potassium molybdenum fluoride (KMo2F7) [P2/m] / r²SCAN / formation energy per atom -2.70 eV/atom
WGeSi [P4/nmm], species: Si / r²SCAN / negative of the energy of reaction with solid silicon 0.47 eV per Si atom / weight gain in the first step of silicon uptake 3.3 %
intermetallic WTa2Pt [P4/mmm] / EAM (force field) (remark: doubtful: it relaxed to a cell whose proportions differ from the given one's by over 8%) / compression modulus 207 GPa
intermetallic Fe3Ag [Pm-3m] / r²SCAN / density of electronic states g(E) within roughly 0.4 eV on either side of the Fermi level 0.823 states/eV per atom / spin polarisation near the Fermi level -68.18 % / maximum site-projected spin moment 2.852 Bohr magnetons
NiAs-type barium oxide / r²SCAN / formation energy per atom -2.74 eV/atom [measured: BaO (Fm-3m): formation enthalpy -133.4 kcal/mol]
CaIn2S4 (calcium indium sulfide) [R-3m] / r2SCAN+rVV10 / density ρ 3.70 g/cm³ / E_compound − E_competing phases 51 meV atom⁻¹ / cohesive energy Ec 4.04 eV/atom [measured: CaIn2S4 (spinel, Fd-3m): density 4.1 g/cm³]
Cs2SrSiO4 [P21/m] / GGA-PBEsol / theoretical direct band gap 3.79 eV
BaPb3I8 [R-3m] / r2SCAN+rVV10 / formation energy per atom -1.03 eV/atom
S2Br2 (disulfur dibromide) [Aea2] / DD-RSH-CAM with spin-orbit coupling / theoretical energy gap 3.69 eV
CoF4 (cobalt tetrafluoride) [P21/c] / r2SCAN+U (remark: the magnetic order is undecided) / magnetic moment per atom 0.00 μ_B/atom
intermetallic Pr5Ru3Al2 [I213] / r²SCAN / density ρ 7.22 g/cm³ / E_compound − E_competing phases 3 meV atom⁻¹ / total density of states (TDOS) at EF 0.61 per eV per atom
zinc-blende GaP [F-43m], -2.4% biaxial strain in the (001) plane / LDA / theoretical energy gap 1.17 eV [measured: GaP (F-43m): band gap 2.3 eV (p-type)]
C center in a 400 nm layer of Ga19In17N36 doped at 1·10¹⁷ cm⁻³ / VASP (PBE) / energy level above the valence-band maximum (VBM) 0.4208 eV / solar cell efficiency η 17.4 %
B33 ZrNi / PET-MAD-S 1.6 (machine-learned potential) / V/N 16.6 Å^3/atom [measured: volume 16.65 Å³/atom (diffraction)]
cesium indium hydride (CsInH4) [R3m], start: r²SCAN / G0W0@r2SCAN / smallest vertical quasi-particle gap at the G₀W₀ level with an r²SCAN reference 7.40 eV / smallest vertical gap minus band gap by single-shot GW on r2SCAN orbitals 0.21 eV
Li–O in 4 nm of Ga21In15N36 / VASP (HSE06 on PBE+U geometries) / classical barrier for electron capture 0.133 eV / log10 of the SRH recombination lifetime -7.85 s
GaN (gallium nitride) / GGA-PBEsol / elastic tensor component C33 384.1 GPa / elastic tensor component C44 91.12 GPa / Poisson's ratio (Voigt–Reuss–Hill average) 0.263 / hardness (Vickers, empirical estimate) 16.14 GPa / vL (polycrystal) 7.377 km s⁻¹ / transverse acoustic velocity vT in polycrystalline form 4.182 km s⁻¹ [measured: C33 379 GPa (wurtzite), C44 105 GPa (wurtzite), Poisson's ratio 0.255 (isotropic average of measured elastic constants), nanoindentation hardness 15.5 GPa (wurtzite, 300 K), longitudinal speed of sound 7.8 km/s (from the single-crystal elastic constants), transverse speed of sound 4.444 km/s (single crystal, average of measured single-crystal elastic constants)]
HgNiF6 [R-3] / r²SCAN / density ρ 6.82 g/cm³ / E_compound − E_competing phases 38 meV atom⁻¹ / cohesive energy Ec 2.96 eV/atom
ordered Al0.625In0.375P0.75As0.25 [C2] / GGA-PBE / static dielectric constant ε0 12.1
Ta2H7SiAs3O18 [P1], start: r²SCAN / GW (G0W0@r2SCAN) / theoretical energy gap 6.65 eV
intermetallic LaMn2Ni3 [P6/mmm], double counting: fixed, kelvin: 600 / PBEsol+DMFT at 600 K with a fixed double counting / spectral weight on magnetic ions normalised to the total at the poorer edge of the DMFT energy gap, assigned 0 if there is no gap or a broad band sets it 0.0 %
intermetallic ThPb [Fm-3m] / PBEsol with the coupling to phonons / Sommerfeld constant γ 1.63 mJ/(mol K²)
BaCuSi [P63/mmc], (11-20) surface / GGA-PBE / E_vac − EF 2.86 eV
defect chalcopyrite HgAl2S4 / PET-OMAD-S (machine-learned potential) / compression modulus 40 GPa